Calculated properties

crystal, symmetry, system, method, entropy at 298.15 K [J/(mol K)], experiment
α2-trititanium aluminide (Ti3Al), -, -, GGA-PBEsol, 99.80, -
ZrTaB4, "P6/mmm, No. 191", -, GGA-PBEsol, 80.46, -
SnHf2, "I4/mmm, No. 139", -, GGA-PBEsol, 121.35, -
BaAg2Se2, I4/mmm, -, GGA-PBEsol, 238.40, -
Sr2CaO3, P-3m1, -, r²SCAN, 148.32, -
platinum(II) oxide (PtO), "P4_2/mmc, No. 131", -, r²SCAN, 43.68, -
Mo2WNb, "P4/mmm, No. 123", -, GGA-PBEsol, 117.76, -
AlB, "R-3m, No. 166", -, PET-OMAD-S (machine-learned potential), 35.06, -
La2AsTe, P4/mmm, -, r²SCAN, 169.68, -
BaAs, P-6m2, -, PET-OMAD-S (machine-learned potential), 92.00, -
CuSrP, "P-6m2, No. 187", -, GGA-PBEsol, 98.70, -
PtRh, R-3m, -, GGA-PBEsol, 72.00, -
Ga2O3, R3m, -, GGA-PBEsol, 91.45, "Ga2O3 (β, monoclinic, C2/m): standard entropy = 85 J/(mol K)"
Tl2Se5, I4/m, -, r²SCAN, 323.33, -
LuMgNO, "P4/mmm, No. 123", -, r²SCAN, 87.76, -
Be2MgP2, "P-3m1, No. 164", -, r²SCAN, 91.30, -
ordered Ge0.25Si0.75, "P-6m2, No. 187", -, PET-OMAD-S (machine-learned potential), 23.56, -
CuSiPS, "R3m, No. 160", -, r²SCAN, 95.12, -
AlAg3, "P-6m2, No. 187", -, r²SCAN, 155.52, -
AlCo2Si2, "P-3m1, No. 164", -, GGA-PBEsol, 107.25, -
hexagonal nickel(II) sulfide (NiS), -, -, GGA-PBEsol, 62.20, NiS (α): standard entropy = 12.66 cal/(mol K) (298 K)
aluminum nitride (AlN), "R3m, No. 160", -, r²SCAN, 18.962, AlN (P63mc): standard entropy = 5 cal/(mol K) (298 K)
t-zirconium dioxide (ZrO2), -, at p = 5 GPa, GGA-PBEsol, 52.11, "ZrO2 (P21/c) at ambient pressure: standard entropy = 50.4 J/(mol K) (298.15 K, evaluated compilation)"
Al2ZrSi, "I4/mmm, No. 139", -, r²SCAN, 101.92, -